Computed values

r2SCAN+U run on LiSrCrF₆ (P312, no. 149) finished: chromium site moment = 2.41 μ_B
r²SCAN run on SrLa₂Rh (P6₃/mmc, no. 194) finished: strontium site moment = 0.06 μ_B, rhodium site moment = 0.03 μ_B
r2SCAN+U+rVV10 run on CuTa₂F₁₂ (P-1, no. 2) finished: copper site moment = 0.83 μ_B
r2SCAN+rVV10 run on Fr₂LiAmI₆ (Fm-3m, no. 225) finished: americium site moment = 6.02 μ_B, iodine site moment = -0.03 μ_B
r²SCAN run on EuSnSbO6 (P312) finished: europium site moment = 5.97 μ_B
r²SCAN run on Fe5Ni2Pt (I4/mmm) finished: nickel site moment = 0.81 μ_B, platinum site moment = 0.46 μ_B
r2SCAN+rVV10 run on Na₃Ac₂PuTe₆ (C2/m, no. 12) finished: plutonium site moment = 4.98 μ_B
r2SCAN+U run on V₂Si₂O₇ (Fd-3m, no. 227) finished: vanadium site moment = 1.58 μ_B
r2SCAN+rVV10 run on RbAmS₂ (P6₃/mmc, no. 194) finished: americium site moment = 5.88 μ_B, sulfur site moment = -0.12 μ_B
r2SCAN+U run on Ni₂PdNpO₈ (Cmmm, no. 65) finished: nickel site moment = 1.54 μ_B, palladium site moment = 0.17 μ_B, neptunium site moment = 0.94 μ_B
r2SCAN+rVV10 run on SrIrCl₆ (C2/c, no. 15) finished: iridium site moment = 0.48 μ_B
r²SCAN run on Ga₃Am(BO₃)₄ (C2, no. 5) finished: americium site moment = 5.46 μ_B
r2SCAN+U run on MnPtAsO₆ (C2/c, no. 15) finished: manganese site moment = 3.58 μ_B
r²SCAN run on Hf₂Co₃Zn₂ (C2/m, no. 12) finished: hafnium site moment = -0.18 μ_B
r²SCAN run on WCr2Ni9 (P4/mmm) finished: tungsten site moment = 0.10 μ_B, chromium site moment = 2.82 μ_B
r²SCAN run on AcFePH (P4/nmm, no. 129) finished: iron site moment = 2.89 μ_B, phosphorus site moment = 0.05 μ_B
r²SCAN run on HfCrC (P-62m, no. 189) finished: hafnium site moment = -0.11 μ_B, chromium site moment = 1.52 μ_B
r²SCAN run on K₄HgPu₃O₁₂ (Im-3m, no. 229) finished: mercury site moment = -0.04 μ_B, plutonium site moment = 1.96 μ_B
r²SCAN run on KNa₂CuF₆ (P2₁/c, no. 14) finished: copper site moment = 1.22 μ_B
r²SCAN run on Cu2MnInSe4 (I-42m) finished: copper site moment = -0.16 μ_B, manganese site moment = 4.11 μ_B, selenium site moment = -0.05 μ_B
r²SCAN run on Fe₃Co₃Ni₂ (Immm, no. 71) finished: nickel site moment = 0.76 μ_B
r2SCAN+rVV10 run on C₁₀H₁₀CuN₆O₆ (P-1, no. 2) finished: copper site moment = 0.64 μ_B
r2SCAN+rVV10 run on GdCl₃·6H₂O (P2/c, no. 13) finished: gadolinium site moment = 6.89 μ_B
r2SCAN+rVV10 run on Sr₂MnInTe₅ (Cmc2₁, no. 36) finished: manganese site moment = 4.21 μ_B
r2SCAN+rVV10 run on chromium silicon telluride (R-3, no. 148) finished: chromium site moment = 3.20 μ_B, tellurium site moment = -0.08 μ_B [experimental value: ordered moment 2.86 μB (layered rhombohedral, single crystal, for Cr, 2 K, dc magnetization)]
r²SCAN run on HfZrZn4 (F-43m) finished: hafnium site moment = 0.59 μ_B, zirconium site moment = 0.73 μ_B
r²SCAN run on Ni₂Rh₉Cu (P4/mmm, no. 123) finished: nickel site moment = 1.07 μ_B, copper site moment = 0.16 μ_B
r2SCAN+rVV10 run on Sr₂CoRuSi₂ (P-4m2, no. 115) finished: strontium site moment = 0.05 μ_B
r2SCAN+U run on Sr₄CaYCu₄Co₂O₁₄ (C2/m, no. 12) finished: cobalt site moment = 2.74 μ_B
r²SCAN run on Y2ZrCo (Pnma) finished: zirconium site moment = 0.07 μ_B
r2SCAN+rVV10 run on Cs₄NaCe₃Se₈ (R-3m, no. 166) finished: cerium site moment = 0.42 μ_B
r2SCAN+U run on TlAgNpCl₆ (P-31c, no. 163) finished: neptunium site moment = 2.89 μ_B